{"compound": "orthorhombic barium calcium fluoride Ba2CaF6", "space_group": "No. 71", "system": "Nd substitutional on Ca", "method": "r²SCAN with HSE06 band edges", "remark": "further charges may be stable; 4f levels left out", "E(+/0) - E_VBM [eV]": 7.68, "donor ionization energy (+/0) [eV]": 0.98, "acceptor ionization energy (0/-) [eV]": 8.36, "E_CBM - E(0/-) [eV]": 0.30}
{"compound": "Mg2Sc3CrS8", "space_group": "R-3m", "method": "DFT-r2SCAN", "Mg-site Vzz [×10²¹ V/m²]": 0.115, "EFG asymmetry parameter η at the Mg site": 0.00, "magnitude of CQ(Mg) [MHz]": 0.551, "highest nuclear quadrupole resonance frequency of magnesium [MHz]": 0.165, "Sc-site Vzz [×10²¹ V/m²]": 0.86, "EFG asymmetry parameter η at the Sc site": 0.38}
{"compound": "monoclinic TiICl3", "space_group": "No. 11", "method": "r²SCAN+rVV10 shifted to the HSE06 gap", "energy at which direct absorption first reaches 1 per micrometre [eV]": 2.90, "theoretical onset–gap separation (E_onset − E_gap) [eV]": 0.12, "direct contribution to the absorption coefficient at 589 nm [per μm]": 0.00, "photovoltaic efficiency limit of a 0.5 μm film from direct optical transitions [%]": 5.6}
{"compound": "CrSe3", "space_group": "P21/c", "method": "r²SCAN+rVV10", "DOS effective mass m*_DOS (holes) [m_0]": 2.2, "effective density of states in the valence band at 300 K [cm⁻³]": 8.1e+19, "VB1–VB2 splitting in the spin channel of the VBM [eV]": 0.02}
{"compound": "trigonal strontium rhodium iridium phosphide SrRhIrP2", "space_group": "No. 154", "method": "r²SCAN shifted to the HSE06 gap", "static index of refraction (electronic only)": 5.51, "optical permittivity ε_opt": 30.4, "589 nm refractive index": 3.77, "birefringence in the long-wavelength limit": 0.323, "birefringence at 589 nm": 1.157, "energy at which direct absorption first reaches 1 per micrometre [eV]": 0.63}
{"compound": "tetragonal HoPO4 (holmium phosphate)", "space_group": "No. 141", "method": "DFT-r2SCAN", "cell volume per atom [Å³/atom]": 11.8, "measured": "volume 11.86 Å³/atom (diffraction)"}
{"compound": "perovskite barium hafnium sulfide", "method": "DFT-r2SCAN", "Pugh ratio (K/G)": 2.04, "P-wave velocity VP [km/s]": 4.87, "transverse sound velocity [km/s]": 2.65, "vm [km/s]": 2.96, "Debye characteristic temperature [K]": 303, "minimal lattice thermal conductivity (k_min) [W/m·K]": 0.67}
{"compound": "PdNi2Si4", "space_group": "R-3m", "system": "(11-20) surface, 9.1 Å film", "method": "DFT-r2SCAN", "DOS near EF (about ±0.2 eV) [states/eV per atom]": 0.291}
{"compound": "triclinic C4H8O2", "space_group": "No. 2", "method": "r²SCAN+rVV10", "ΔE_hull [meV/atom]": 131, "E_coh per atom [eV per atom]": 4.36, "mass per unit volume [g/cm^3]": 1.27}
{"compound": "Ca3IrGa3", "space_group": "C2/m", "method": "DFT-r2SCAN", "mean Ca Bader volume [Å³]": 15.4, "mean Ir Bader volume [Å³]": 29.4, "mean Ga Bader volume [Å³]": 29.2}
{"compound": "monoclinic cesium magnesium plutonium sulfide Cs2MgPu2S6", "space_group": "No. 12", "method": "DFT-HSE06", "theoretical minimum vertical gap between the valence and conduction bands [eV]": 1.82}
{"compound": "amorphous 89.1SiO2-3.6B2O3-7.3ZnO (mol%)", "method": "r²SCAN+rVV10", "remark": "a learned potential made the glass; the cells have voids", "longitudinal speed of sound [km/s]": 5.42, "transverse elastic wave velocity [km/s]": 3.29}
{"compound": "triclinic Sc3Zr3Si2P4S24Cl", "space_group": "No. 1", "method": "DFT-HSE06", "theoretical minimum vertical gap between the valence and conduction bands [eV]": 2.51}
{"compound": "rhombohedral zirconium niobium carbide ZrNbC2", "space_group": "No. 166", "system": "(10-14) slab, ZrNbC2-terminated, with ZrNbC2 beneath", "method": "DFT-r2SCAN", "direction-averaged surface stress (tensile positive) [N/m]": 3.3}
{"compound": "tetragonal intermetallic BaMg2Au2", "space_group": "No. 139", "method": "DFT-r2SCAN", "intrinsic resistivity at 300 K [micro-ohm cm]": 14.9}
{"compound": "tetragonal intermetallic YPt6Cu", "space_group": "No. 123", "method": "DFT-r2SCAN", "absorption cross section per unit volume of a small sphere in water from 400 to 700 nm [μm²/μm³]": 13, "absorption cross section per unit volume of a small sphere in water from 700 to 1350 nm [μm²/μm³]": 4.2}
{"compound": "monoclinic LaPTe", "space_group": "No. 11", "method": "DFT-HSE06", "theoretical band-gap energy [eV]": 0.00}
{"compound": "monoclinic MgAl2Cl8 (magnesium tetrachloroaluminate)", "space_group": "No. 15", "method": "r²SCAN+rVV10 and r²SCAN", "electron–LO-phonon coupling constant αe": 1.71, "electron polaron binding energy Ep [meV]": 71, "electron polaron effective mass [m_0]": 0.63, "average LO phonon energy [meV]": 40}
{"compound": "Ni2NbO5", "space_group": "P-1", "method": "DFT-HSE06", "cell volume per atom [Å³/atom]": 10.5}
{"compound": "tetragonal K2Na2OSe", "space_group": "No. 99", "method": "DFT-r2SCAN", "cell volume per atom [Å³/atom]": 22.4}
{"compound": "Ge3Si5", "space_group": "P-43m", "method": "PET-OMAD-S (machine-learned potential)", "enthalpy of formation [eV per atom]": 0.01}
{"compound": "tetragonal intermetallic Fe3Co4Ga", "space_group": "No. 123", "method": "DFT-r2SCAN", "Fe 3d orbital occupancy per atom": 6.6, "EF-referenced center of mass of the occupied Fe 3d partial DOS [eV]": -3.34, "Co 3d orbital occupancy per atom": 7.8, "EF-referenced center of mass of the occupied Co 3d partial DOS [eV]": -2.51, "Ga 4s orbital occupancy per atom": 1.3, "EF-referenced center of mass of the occupied Ga 4s partial DOS [eV]": -7.80}
{"compound": "1T-niobium disulfide", "system": "uniaxially strained by -1% along [0001]", "method": "mBEEF", "DOS near EF (about ±0.2 eV) [states/eV per atom]": 0.605, "average band velocity magnitude at EF [10⁵ m/s]": 4.482}
{"compound": "tetragonal SrPd2SiP", "space_group": "No. 107", "method": "PET-OMAD-S (machine-learned potential)", "enthalpy of formation [eV per atom]": -0.88}
{"compound": "tetragonal lanthanum cobalt rhodium arsenide La2CoRh3As4", "space_group": "No. 115", "method": "DFT-r2SCAN", "PDOS(EF) of lanthanum 5d orbitals per eV per atom of La": 0.46, "PDOS(EF) of lanthanum 4f orbitals per eV per atom of La": 0.081, "PDOS(EF) of cobalt 3d orbitals per eV per atom of Co": 0.62, "PDOS(EF) of rhodium 4d orbitals per eV per atom of Rh": 0.38, "PDOS(EF) of arsenic 4s orbitals per eV per atom of As": 0.032, "PDOS(EF) of arsenic 4p orbitals per eV per atom of As": 0.24}
{"compound": "orthorhombic GaH2Cl3", "space_group": "No. 63", "method": "r²SCAN+rVV10", "closest H–H contact distance [Å]": 0.75, "nearest-neighbour bond length d(Ga–Cl) [Å]": 2.13}
{"compound": "monoclinic C9H10O3", "space_group": "No. 4", "method": "r²SCAN+rVV10", "elastic stiffness constant C44 [GPa]": 9.0, "elastic stiffness constant C55 [GPa]": 6.7, "elastic stiffness constant C66 [GPa]": 10.3, "elastic stiffness constant C15 [GPa]": -0.5, "elastic stiffness constant C25 [GPa]": 0.0, "elastic stiffness constant C35 [GPa]": 3.7}
{"compound": "BaBi2O6", "space_group": "P-31m", "system": "at 300 K", "method": "DFT-r2SCAN", "κph ∥ a [W/m·K]": 5.0, "κL along b [W/m·K]": 5.0, "lattice thermal conductivity κl in the c direction [W/m·K]": 2.6}
{"compound": "enargite-type copper thiophosphate", "system": "(001) plane strained biaxially by +0.8%", "method": "DFT-PBEsol", "cell volume per atom [Å³/atom]": 16.9, "measured": "unstrained Cu3PS4 (Pmn21): volume 17.52 Å³/atom (diffraction)"}
{"compound": "YCuMo2O8", "space_group": "P1", "method": "DFT-r2SCAN", "elastic stiffness constant C45 [GPa]": -13.7, "elastic stiffness constant C46 [GPa]": 3.6, "elastic stiffness constant C56 [GPa]": 5.7}
{"compound": "orthorhombic silver iron fluoride Ag2FeF5", "space_group": "No. 71", "method": "r²SCAN+U", "average phonon frequency of the Ag atoms [1/cm]": 85, "average phonon frequency of the Fe atoms [1/cm]": 276, "average phonon frequency of the F atoms [1/cm]": 264}
{"compound": "PdGa", "space_group": "Pm-3m", "method": "DFT-HSE06", "second-order elastic constant C44 [GPa]": 41.02, "Hill-averaged Poisson ratio": 0.401, "vL (polycrystal) [km/s]": 4.313, "polycrystalline shear wave velocity [km/s]": 1.752, "θD from elastic constants [K]": 241.1}